DFT results

Compound & Space group & System & Theory & Result & experimental value \\
\hline
CaPdPtGe$_{2}$ (100) surface & I$\bar{4}$m2 & 8.6 Å thick layer & HSE06 hybrid DFT & work function Φ 3.94 eV & - \\
ThN$_{2}$ (201) surface & C2/m & - & RPBE & DFT-RPBE adsorption energy E$_{ads}$ of H -0.68 eV & - \\
Ni2In-type MnPtGa & - & - & r2SCAN meta-GGA & magnetization M 1.36 Bohr magnetons per atom & net moment 1.1 μB/atom (saturated by a field of about 0.5 T along c, from 2 to 50 K, by magnetometry, on a single crystal) \\
ordered Ba$_{0.75}$Sr$_{0.25}$Cu & P3m1 & - & r2SCAN+rVV10 & mean atomic volume 33.7 Å³/atom & - \\
Sc2Zr2O7 & Amm2 & (031) surface & r2SCAN meta-GGA & surface energy per unit area 1.06 J m⁻² & - \\
MnSi$_{2}$ & P4/mmm & - & r2SCAN+SOC & orbital moment of Mn for c-axis magnetisation 0.005 μ_B & - \\
CaMgTe2O8 & P2/c & - & HSE06 hybrid DFT & calculated minimum direct band gap 4.06 eV & - \\
Mn3O5F & P2/m & - & r2SCAN+U & ρλ along the worst axis 61.8 ×10⁻¹⁶ Ω m²; spin polarization P of the electric current 100 % & - \\
KPbPu$_{2}$Br$_{8}$ & P2/m & - & r2SCAN+rVV10 & formation energy -1.68 eV per atom & - \\
SrNiIn & C2/m & - & r2SCAN meta-GGA & ε″ (interband, 3 eV) 8.1; ε″ (interband, 5 eV) 3.8 & - \\
RbRuF$_{6}$ & R$\bar{3}$m & - & r2SCAN+SOC & anisotropy constant K -0.42 MJ/m³; magnetic anisotropy ΔE -0.34 meV per magnetic atom & - \\
Pt$_{2}$Ni$_{3}$Al$_{5}$ & C2/m & under biaxial strain of +3% in the (001) plane & DFT-LDA & D(E) averaged from about 0.2 eV below to about 0.2 eV above E$_{F}$ 0.388 states/eV per atom & - \\
B2 RuSi & - & Si-site Re, substitution level 1/16 & PBEsol+DMFT & largest screened d-shell local moment in the paramagnetic phase 0.044 μ_B; max. instantaneous d moment 1.421 μ_B & - \\
Ti$_{4}$Ta$_{2}$Nb$_{2}$W & P$\bar{1}$ & - & r2SCAN meta-GGA & nearest-neighbour Ti–W distance 2.66 Å; nearest-neighbour Ta–W distance 2.73 Å; nearest-neighbour Ta–Nb distance 2.79 Å & - \\
MgLu$_{3}$N & Pm$\bar{3}$m & - & GGA-PBEsol & lowest zone-center optical phonon frequency (negative if imaginary) 89.97 1/cm & - \\
TaCo$_{4}$Au & F$\bar{4}$3m & - & HSE06 hybrid DFT & calculated energy band gap 0.00 eV & - \\
Rb$_{3}$Ba$_{2}$PaS$_{6}$ & C2/m & - & HSE06 hybrid DFT & calculated energy band gap 3.36 eV & - \\
ZrTiAu & Imma & lattice parameters set to ZrTiIr values & GGA-PBEsol & D(E) averaged from about 0.2 eV below to about 0.2 eV above E$_{F}$ 1.281 states/eV per atom; isotropically averaged Drude plasma energy 3.438 eV; bulk resistivity × MFP, directional mean 11.33 10⁻¹⁶ Ω m² & - \\
Fe$_{3}$GaN & Pm$\bar{3}$m & - & GGA-PBEsol & mean atomic volume 10.0 Å³/atom & - \\
Cs$_{2}$HgO$_{2}$ & I4/mmm & n-type carriers & r2SCAN+SOC & Seebeck coefficient at 900 K and a carrier concentration of 1e+18 cm⁻³ -788 uV/K; Seebeck coefficient at 900 K and a carrier concentration of 1e+19 cm⁻³ -589 uV/K; Seebeck coefficient at 900 K and a carrier concentration of 1e+20 cm⁻³ -392 uV/K; Seebeck coefficient at 900 K and a carrier concentration of 1e+21 cm⁻³ -200 uV/K & - \\
YMgCo$_{2}$ & Pmma & double counting: fixed, bands: pbesol, kelvin: 600 & PBEsol+DMFT at 600 K with a fixed double counting & magnetic-ion character at the poorer band edge in DMFT, set to 0 if gapless or if a wide band determines the gap 0.00 % & - \\
Ni$_{2}$AuPb & P4/mmm & - & HSE12s & D(E) averaged from about 0.2 eV below to about 0.2 eV above E$_{F}$ 0.305 states/eV per atom; mean magnitude of the group velocity on the Fermi surface 6.885 10⁵ m/s & - \\
Tl$_{2}$WO$_{4}$ & Pnma & - & r2SCAN meta-GGA & D$_{calc}$ 7.65 g/cc; E$_{hull}$ (compound itself excluded from the hull) 10 meV atom⁻¹; cohesive energy of the solid 5.11 eV per atom & Tl2WO4 (hexagonal): density 7.854 g/cm³ \\
Pnma Ba3GeO(010) on Cmc21 Ca3Ti2O7(100) & - & - & r2SCAN+rVV10 with HSE06 band edges & barrier height for holes going from the film to the substrate 3.42 eV; barrier height for electrons going from the substrate to the film -0.0349 eV & - \\